RbZn$_{4}$P$_{3}$ (space group P4/mmm, no. 123) | DFT-r2SCAN | average volume per atom: 20.6 Å^3/atom [measured: volume = 20.74 Å³/atom (200 K, diffraction)]
In$_{2}$BiTe (space group Cmcm, no. 63) | DFT-PBEsol | average volume per atom: 32.2 Å^3/atom
Sr4CoRuO8 (space group Cmmm) | r²SCAN+U | average volume per atom: 13.7 Å^3/atom
Ti$_{2}$TaNbBi$_{2}$ (space group P4mm, no. 99), 1 + 1 superlattice | SevenNet-0 (machine-learned potential) | average volume per atom: 20.1 Å^3/atom
Sr$_{2}$MgAlN$_{3}$ (space group Pc, no. 7) | DFT-r2SCAN | average volume per atom: 19.1 Å^3/atom
Zn$_{2}$C$_{3}$ (space group C2/m, no. 12) | DFT-r2SCAN | average volume per atom: 11.6 Å^3/atom
Au$_{3}$SiBi (space group Imma, no. 74) | DFT-r2SCAN | average volume per atom: 21.0 Å^3/atom
(Pt$_{x}$Pd$_{1-x}$)$_{2}$Al$_{3}$ (x = 0.75) (space group P$\bar{3}$m1, no. 164), random alloy | DFT-r2SCAN | average volume per atom: 15.9 Å^3/atom
CoSn (space group Pnma, no. 62) | DFT-r2SCAN | average volume per atom: 17.0 Å^3/atom
MgIn$_{3}$SnP$_{5}$ (space group P1, no. 1) | r²SCAN+rVV10 | average volume per atom: 25.2 Å^3/atom
AlB2N2P (space group I-4m2), -3% uniaxial strain along [110] | DFT-PBEsol | average volume per atom: 9.2 Å^3/atom
strontium aluminum niobate (space group P4/mmm, no. 123), -1% uniaxial strain along [001] | DFT-HSE06 | average volume per atom: 11.9 Å^3/atom